Calculated properties

| formula | space group | system | theory | result | experimental value |
|---|---|---|---|---|---|
| Ca2Rh | Fm-3m | - | DFT (r2SCAN) | density ρ 3.74 g/cm3; energy relative to competing phases 117 meV per atom; atomization energy per atom 3.43 eV/atom; DOS at the Fermi level 0.85 per eV per atom | - |
| Na<sub>5</sub>Cr<sub>2</sub>Nb<sub>3</sub>O<sub>10</sub> | No. 160 | - | DFT (r2SCAN) | density ρ 5.13 g/cm3; atomization energy per atom 5.38 eV/atom | - |
| Ca2SiO4 | P-3m1 | - | DFT (r2SCAN) | density ρ 3.16 g/cm3; energy relative to competing phases 130 meV per atom; atomization energy per atom 6.08 eV/atom | density = 2.96 g/cm³ (α, 1773 K, X-ray powder diffraction) |
| C54-titanium disilicide | - | at 8 GPa | DFT-PBEsol | cell length a 4.680 Å; b-axis length 8.025 Å; c 8.401 Å; density ρ 4.380 g/cm3; average nearest-neighbor distance ⟨d<sub>NN</sub>⟩ 2.489 Å; shortest Ti–neighbor distance in the first coordination shell 2.502 Å | TiSi2 (Fddd): a = 4.8, b = 8.268, c = 8.552 Å (diffraction, on the paper's own axes); TiSi2 (orthorhombic, Fddd) at ambient pressure: density = 4.15 g/cm³ (theoretical density) |
| SbTe<sub>2</sub> | No. 164 | - | vdW-DF3-opt2 | density ρ 6.59 g/cm3; energy relative to competing phases 57 meV per atom; DOS at the Fermi level 0.71 per eV per atom | - |
| ScPt<sub>2</sub>Ga | No. 225 | - | DFT (r2SCAN) | mean density of states in a window of roughly ±0.2 eV centred on E<sub>F</sub> 0.415 states/eV per atom; mean Fermi speed 7.568 10⁵ m/s | - |
| CuNiAl<sub>2</sub> | No. 225 | - | DFT (LDA) | ΔE<sub>f</sub> -0.48 eV/atom | - |
| NbSCl | No. 186 | - | r²SCAN+rVV10 | net magnetization 0.00 μB per atom | - |
| cubic perovskite BaVO<sub>3</sub> | - | - | r²SCAN+U+rVV10 | theoretical band gap 0.00 eV | - |
| Mg<sub>2</sub>SiS<sub>4</sub> | No. 121 | - | hybrid DFT (HSE06) | theoretical band gap 4.75 eV | - |
| RbBiS<sub>2</sub> | No. 166 | - | r²SCAN+rVV10 | minimum optical phonon frequency at q = 0 51 cm^-1; wavenumber of the highest vibrational mode at the Brillouin zone center with TO–LO splitting 269 cm^-1 | - |
| Sc<sub>2</sub>ClF<sub>5</sub> | No. 44 | - | r²SCAN+rVV10 | density ρ 2.87 g/cm3; energy relative to competing phases 26 meV per atom; atomization energy per atom 5.73 eV/atom | - |
| Sr<sub>2</sub>FeSn<sub>2</sub>O<sub>7</sub> | No. 113 | - | PBE+U | cell length a 8.637 Å; c 5.669 Å | - |
| titanium trialuminide (TiAl<sub>3</sub>) | No. 123 | - | DFT-PBEsol | lowest zone-centre optic mode frequency (negative when imaginary) 102.4 cm^-1 | - |
| TiTe2 | - | sheet | PBE+D3(BJ) | electron work function 4.77 eV | - |
| Sc<sub>2</sub>CO | No. 166 | - | DFT (r2SCAN) | mean atomic volume 12.0 Å3/atom | - |
| ordered Ga<sub>0.5</sub>Al<sub>0.5</sub>N | No. 160 | - | DFT (LDA) | harmonic average of the effective mass of holes over crystal directions 0.502 m_e | - |
| CsVF<sub>3</sub> | No. 194 | - | r²SCAN+U | largest atomic magnetic moment 2.21 μ_B; μ_0M_s 0.00 T; energy by which FM order is favored over the best competing order -122 meV per magnetic atom | - |
| LiCr<sub>2</sub>O<sub>4</sub> | No. 74 | - | DFT (r2SCAN) | largest atomic magnetic moment 2.31 μ_B; μ_0M_s 0.00 T; energy by which FM order is favored over the best competing order -19 meV per magnetic atom | - |
| GaAlNSb | No. 6 | - | PET-OMat-S (machine-learned potential) | Voigt–Reuss–Hill shear modulus 30.74 GPa; VRH Young's modulus 81.63 GPa; isotropic Poisson ratio (VRH) 0.328; polycrystalline longitudinal sound velocity 4.815 km/s; speed of sound (shear waves, polycrystal) 2.438 km/s; elastic-constant Debye temperature T<sub>D</sub> 306.8 K | - |
| BaAlSi | No. 187 | - | rev-vdW-DF2 | net magnetization 0.00 μB per atom | - |
| Fr<sub>4</sub>CdP<sub>2</sub> | No. 58 | - | r²SCAN+rVV10 | ΔE<sub>f</sub> -0.35 eV/atom | - |
| SbAsS<sub>3</sub> | No. 14 | - | hybrid DFT (HSE06) | theoretical band gap 2.44 eV | SbAsS3 (amorphous): optical gap = 1.87 eV (film, 298 K, indirect allowed Tauc fit, after 532 nm laser illumination, optical transmission) |
| SrFeN | No. 63 | - | DFT (r2SCAN) | density ρ 4.31 g/cm3; atomization energy per atom 4.24 eV/atom | - |